{"formula": "HgCrSbCl6", "sg": "P312", "xc": "r²SCAN+U+rVV10", "calculated minimum vertical gap between the valence and conduction bands [eV]": 1.51, "calculated SOC-corrected band gap [eV]": 1.44}
{"formula": "tetragonal Br7Cs3Pd2", "sg": "I4/mmm", "xc": "HSE06 hybrid DFT", "calculated minimum vertical gap between the valence and conduction bands [eV]": 1.62}
{"formula": "orthorhombic AgCsS2Zn", "sg": "Cmme", "xc": "HSE06 hybrid DFT", "calculated minimum vertical gap between the valence and conduction bands [eV]": 3.26, "calculated SOC-corrected band gap [eV]": 3.24, "experiment": "band gap 2.12 eV (UV-vis diffuse reflectance)"}
{"formula": "triclinic Ca4N4Ti", "sg": "P-1", "xc": "GW (G₀W₀@r²SCAN)", "calculated minimum vertical gap between the valence and conduction bands [eV]": 2.75, "VBM quasiparticle weight Z": 0.74, "Z(CBM)": 0.79}
{"formula": "triclinic C13H17N3OS", "sg": "P-1", "xc": "HSE06 hybrid DFT", "calculated minimum vertical gap between the valence and conduction bands [eV]": 4.20, "calculated SOC-corrected band gap [eV]": 4.20}
{"formula": "monoclinic Ge2NiPtTi2", "sg": "Pm", "xc": "HSE06 hybrid DFT", "calculated minimum vertical gap between the valence and conduction bands [eV]": 1.00, "calculated SOC-corrected band gap [eV]": 0.69, "calculated smallest same-k valence-to-conduction gap with SOC [eV]": 0.92}
{"formula": "tetragonal CaF6FeSn", "sg": "P42nm", "xc": "HSE06 hybrid DFT", "calculated minimum vertical gap between the valence and conduction bands [eV]": 4.08, "calculated SOC-corrected band gap [eV]": 3.98}
{"formula": "monoclinic Br6Cs3Np", "sg": "P21/c", "xc": "r²SCAN+U", "calculated minimum vertical gap between the valence and conduction bands [eV]": 2.87, "calculated SOC-corrected band gap [eV]": 2.73}
{"formula": "NaYTeS", "sg": "R3m", "xc": "HSE06 hybrid DFT", "calculated minimum vertical gap between the valence and conduction bands [eV]": 2.92, "calculated SOC-corrected band gap [eV]": 1.60, "calculated smallest same-k valence-to-conduction gap with SOC [eV]": 2.82}
{"formula": "alpha-Li2O", "case": "on the r2SCAN structure", "xc": "QSGW", "calculated minimum vertical gap between the valence and conduction bands [eV]": 10.60}
{"formula": "cubic HfRu2Si", "sg": "Fm-3m", "xc": "HSE06 hybrid DFT", "calculated minimum vertical gap between the valence and conduction bands [eV]": 0.91}
{"formula": "hexagonal Al3C3Y", "sg": "P63/mmc", "xc": "r2SCAN meta-GGA", "calculated minimum vertical gap between the valence and conduction bands [eV]": 1.23, "calculated SOC-corrected band gap [eV]": 0.22}
{"formula": "monoclinic O8Pb2Ti3", "sg": "C2/m", "xc": "r²SCAN+rVV10", "calculated minimum vertical gap between the valence and conduction bands [eV]": 2.05, "calculated SOC-corrected band gap [eV]": 1.83}
{"formula": "rhombohedral H9Mn2Rb3", "sg": "R-3c", "xc": "r2SCAN meta-GGA", "calculated minimum vertical gap between the valence and conduction bands [eV]": 1.79}
{"formula": "monoclinic AlGaSe2Te", "sg": "Cc", "xc": "rev-vdW-DF2", "calculated minimum vertical gap between the valence and conduction bands [eV]": 0.79}
{"formula": "orthorhombic AsAuSr2", "sg": "Amm2", "xc": "HSE06 hybrid DFT", "calculated minimum vertical gap between the valence and conduction bands [eV]": 0.16, "calculated SOC-corrected band gap [eV]": 0.00}